derived from AMSET without the carriers' screening of phonons (r2SCAN's bands fitted to HSE06's, with spin-orbit coupling), and from the phonons' Boltzmann equation (r2SCAN) predicts that monoclinic gallium(III) oxide has a peak figure of merit with electrons at 900 K for the lattice scaled from 300 K of 0.0387.

In experiments on Cs2MnP2Se6 (P21/c), the band gap is 2.19 eV (powder, 295 K, diffuse reflectance). DFT-HSE06 gives Cs$_{2}$MnP$_{2}$Se$_{6}$ in P2$_{1}$/c a calculated least direct gap of 2.69 eV.